Calculated properties

Q: What does r2SCAN meta-GGA give for SrSnGeO5 (space group C2/c)?
A: The frequency of the strongest IR mode is 726 cm^-1, the band strength A of the most intense IR absorption is 825 km/mol, the IR intensity summed over all modes is 5108 km/mol and the highest LO frequency of the IR-active modes is 841 cm^-1.

Q: What does r2SCAN+rVV10 give for OsF6 (space group Pnma)?
A: The ⟨q_Bader⟩(Os) is 3.03 e and the ⟨q_Bader⟩(F) is -0.50 e.

Task: estimate the r2SCAN meta-GGA result for Zn₂Ag₁₀Ba (space group Fmmm).
Answer: (ρλ)_max (worst transport axis) 17.6 ×10⁻¹⁶ Ω m²

Task: estimate the r2SCAN+rVV10 result for C2H5NaO6P2Zn (space group P21/c).
Answer: nearest-neighbour H–O distance 1.01 angstrom, nearest-neighbour H–C distance 1.09 angstrom, nearest-neighbour P–O distance 1.51 angstrom, nearest-neighbour Zn–O distance 1.92 angstrom and nearest-neighbour Na–O distance 2.28 angstrom

Q: What does PBEsol+D3 give for PbSr4O5 (space group C2/m)?
A: The calculated bandgap is 2.90 eV.

Q: What does r2SCAN+rVV10 give for Rb2TeI6 (space group Fm-3m)?
A: The distance to the convex hull is 11 meV per atom, the cohesive energy is 2.31 eV per atom, the volumetric mass density is 4.54 g/cc and the ΔH_f (incl. SOC) is -0.863 eV per atom.

Task: estimate the r2SCAN+rVV10 result for TiLaSb₂ (space group P4/nmm).
Answer: logarithmic derivative of the magnetic moment with respect to volume 0.60 and bulk modulus (K) 73.2 GPa

Q: What does HISS give for MnLa₂CdO₆ (space group R3) (R3 order with 71% unlike pairs)?
A: The total magnetic moment per atom is 0.30 μ_B/atom.

Q: What does HSE06 hybrid DFT give for Bi₂SrSe₄ (space group R3̄m)?
A: The calculated direct gap E_g^dir is 1.21 eV.

Task: estimate the PET-OMAD-S (machine-learned potential) result for SnGeSi₆ (space group Pmm2) (at 3 GPa).
Answer: lowest q = 0 optical phonon frequency ν_opt (minus sign if imaginary) 57.36 cm^-1

Q: What does r2SCAN+U give for franklinite (Fe₂ZnO₄)?
A: The elastic stiffness constant C11 is 255 GPa, the elastic stiffness constant C12 is 149 GPa and the elastic stiffness constant C44 is 94.9 GPa.
Measurements on it find a C11 of 233.8 GPa (single crystal, 0 K, ultrasound velocity), a C12 of 140.8 GPa (single crystal, ultrasonic) and a C44 of 75.9 GPa (single crystal, 0 K, ultrasound velocity).

Task: estimate the r2SCAN meta-GGA result for La2AgIrO6 (space group R-3).
Answer: elastic stiffness constant C15 -18.6 GPa

Q: What does r2SCAN meta-GGA give for Pd₂Ni₃W (space group Cmmm)?
A: The E_form is 0.01 eV per atom.

Task: estimate the r2SCAN+SOC result for NaBaB9O15 (space group R3c).
Answer: valence-band spin splitting 0.00 meV and SOC-induced conduction-band spin splitting 0.00 meV

Q: What does r2SCAN+rVV10 give for PuLa₃Cs₄Te₈ (space group R3̄m)?
A: The spontaneous magnetization is 0.086 T.

Task: estimate the DFT (PBEsol) result for VNbCaO₆ (space group Cm) (+1.5% shear strain between [010] and [100]) (remark: doubtful).
Answer: direction-averaged hole mass m_h (harmonic mean) 3.571 mₑ

Q: What does HSE06 hybrid DFT give for UHO (space group F-43m)?
A: The calculated band gap in one spin channel is 5.10 eV.

Q: What does r2SCAN meta-GGA give for scheelite-type TcKO₄?
A: The mean K Bader volume is 19.5 Å³, the mean Tc Bader volume is 10.5 Å³ and the mean O Bader volume is 17.7 Å³.

Task: estimate the r2SCAN meta-GGA result for CuLaSrS₃ (space group Pnma) (at 300 K).
Answer: phononic part of the thermal conductivity 2.3 W m⁻¹ K⁻¹, phonon thermal conductivity of the isotopically pure crystal 2.3 W m⁻¹ K⁻¹, lattice thermal conductivity at a grain size of 100 nm 1.7 W m⁻¹ K⁻¹, phonon thermal diffusivity 1.3 mm²/s, volumetric heat capacity at constant volume 1.73 MJ/(m³ K) and heat-capacity-weighted anharmonic phonon linewidth as a percentage of frequency 2.8

Task: estimate the HSEsol result for AlCaSiN₃ (space group Cc).
Answer: calculated direct gap E_g^dir 4.70 eV
Experimentally, AlCaSiN3 (orthorhombic, Cmc21) has a band gap of 4.91 eV.

Q: What does r2SCAN+U give for NbVO4 (space group C2/m)?
A: The constant-volume specific heat capacity at 298 K is 0.536 J g⁻¹ K⁻¹.

Task: estimate the r2SCAN meta-GGA result for a (010) slab of Pd₂B (space group Pnnm) (5.1 Å film).
Answer: average nearest-neighbor distance 2.072 angstrom, film thickness t from the outermost nuclear positions 3.785 angstrom and minimum interatomic distance 2.058 angstrom

Q: What does DFT (PBEsol) give for TaLaSn₂O₆ (space group R3̄) (remark: without LO-TO splitting)?
A: The highest optical phonon frequency at Γ is 753 cm^-1.

Q: What does r2SCAN meta-GGA give for GeNb₂GaSb₂ (space group P4̄m2)?
A: The lattice parameter a is 3.710 angstrom, the length of lattice vector c is 8.335 angstrom, the volumetric mass density is 8.274 g/cc and the average nearest-neighbor distance is 2.756 angstrom.

Task: estimate the r2SCAN meta-GGA result for YbPrS₃ (space group Cmcm) (remark: One compound that might be among its lowest competing phases, Pr4Yb11S22 (structure by analogy, space group C2/m, with 37 atoms in its primitive cell), went uncalculated, so the energy above the hull may be too low; One structure of this formula that might lie lower, PrYbS3 (structure by analogy, space group P2_1/m, with 40 atoms in its primitive cell), went uncalculated, so the energy above the hull may be too low).
Answer: distance to the convex hull 16 meV per atom

Q: What does r2SCAN+rVV10 shifted to the HSE06 gap give for Cs2EuCl4 (space group I4/mmm)?
A: The refractive index at 589 nm (E ⊥ c) is 1.65 and the refractive index n_c at 589 nm is 1.62.

Q: What does r2SCAN+rVV10 give for C₁₅H₁₄O₄ (space group P1̄)?
A: The valence-band separation E_v1 − E_v2 is 0.01 eV.

Q: What does PBEsol+DMFT give for Ag2CuAlSe4 (space group I-4) (+1.2% uniaxial strain along [001])?
A: The largest paramagnetic-state d-shell local moment at long times is 0.024 Bohr magnetons, the maximum instantaneous local moment of a d shell is 0.402 Bohr magnetons and the quasiparticle mass enhancement is 1.004.

Task: estimate the r2SCAN meta-GGA result for In₃Au₂Pd₂ (space group Cmmm).
Answer: calculated bandgap 0.00 eV

Q: What does r2SCAN with HSE06 band edges give for interstitial H in CdSnF6 (space group R-3) (in the growth that favours it most) (remark: further charges may be stable)?
A: The formation energy with the Fermi level at midgap is -0.28 eV.

Task: estimate the r2SCAN meta-GGA result for SnPt₂Tb (space group P6₃/mmc).
Answer: K_0 142 GPa

Q: What does PBEsol+D3(BJ) give for AuAgS₂ (space group C2/m)?
A: The cell volume per atom is 18.5 Å³ per atom.